Computed values

With PET-OMAD-S (machine-learned potential), we obtain for VZn3 in Pm-3m (P = 4 GPa) a frequency of the lowest Γ-point optical mode (negative values denote imaginary frequencies) of 167.6 cm⁻¹, an average linear thermal expansion coefficient at 300 K of 11.24 ppm/K, an average Grüneisen parameter at 300 K of 1.606, a constant-pressure heat capacity (Cp) at 300 K of 94.28 J/(mol K) and an entropy at 298.15 K of 118.88 J/(mol K).

Calculations on BPS4 in I-4 with GGA-PBEsol yield a frequency of the lowest Γ-point optical mode (negative values denote imaginary frequencies) of 133.2 cm⁻¹, a mean electronic dielectric constant ε∞ of 6.615, an average linear thermal expansion coefficient at 300 K of 8.763 ppm/K, an average Grüneisen parameter at 300 K of 0.570, a constant-pressure heat capacity (Cp) at 300 K of 117.54 J/(mol K) and an entropy at 298.15 K of 124.44 J/(mol K).

With GGA-PBEsol, we obtain for L12 ScAl3 in Pm-3m (P = 5 GPa) a frequency of the lowest Γ-point optical mode (negative values denote imaginary frequencies) of 261.5 cm⁻¹, an average linear thermal expansion coefficient at 300 K of 9.965 ppm/K, an average Grüneisen parameter at 300 K of 1.470, a constant-pressure heat capacity (Cp) at 300 K of 89.00 J/(mol K) and an entropy at 298.15 K of 86.96 J/(mol K). When ScAl3 (Pm-3m) at ambient pressure is measured, the linear thermal expansion coefficient is 16 10⁻⁶/K (polycrystal, 298 to 1173 K, push-rod dilatometry).

With GGA-PBEsol, we obtain for NiBiSe in P213 a frequency of the lowest Γ-point optical mode (negative values denote imaginary frequencies) of 64.68 cm⁻¹, an average linear thermal expansion coefficient at 300 K of 11.62 ppm/K, an average Grüneisen parameter at 300 K of 1.657, a constant-pressure heat capacity (Cp) at 300 K of 74.13 J/(mol K) and an entropy at 298.15 K of 115.35 J/(mol K).

Calculations on NaInSe2 in R-3m with PET-OMAD-S (machine-learned potential) yield a frequency of the lowest Γ-point optical mode (negative values denote imaginary frequencies) of 92.90 cm⁻¹, an average linear thermal expansion coefficient at 300 K of 19.01 ppm/K, a basal-plane linear expansion coefficient α⊥ at 300 K of 18.74 ppm/K, a linear expansion coefficient α∥c at 300 K of 19.54 ppm/K, an average Grüneisen parameter at 300 K of 1.334 and a constant-pressure heat capacity (Cp) at 300 K of 98.88 J/(mol K).

With GGA-PBEsol, we obtain for ordered InP0.75As0.25 in P-4m2 a frequency of the lowest Γ-point optical mode (negative values denote imaginary frequencies) of 51.62 cm⁻¹, an average linear thermal expansion coefficient at 300 K of 4.663 ppm/K, an average Grüneisen parameter at 300 K of 0.610, a constant-pressure heat capacity (Cp) at 300 K of 45.96 J/(mol K) and an entropy at 298.15 K of 67.96 J/(mol K).

Calculations on Si2As2O in Cmc21 with GGA-PBEsol yield a frequency of the lowest Γ-point optical mode (negative values denote imaginary frequencies) of 68.58 cm⁻¹, a mean electronic dielectric constant ε∞ of 9.225, an average linear thermal expansion coefficient at 300 K of 4.500 ppm/K, an average Grüneisen parameter at 300 K of 0.190, a constant-pressure heat capacity (Cp) at 300 K of 101.80 J/(mol K) and an entropy at 298.15 K of 123.70 J/(mol K).

With PET-OMAD-S (machine-learned potential), we obtain for L21 ScPd2Al a frequency of the lowest Γ-point optical mode (negative values denote imaginary frequencies) of 95.68 cm⁻¹, an average linear thermal expansion coefficient at 300 K of 14.18 ppm/K, an average Grüneisen parameter at 300 K of 2.271, a constant-pressure heat capacity (Cp) at 300 K of 96.64 J/(mol K) and an entropy at 298.15 K of 141.92 J/(mol K).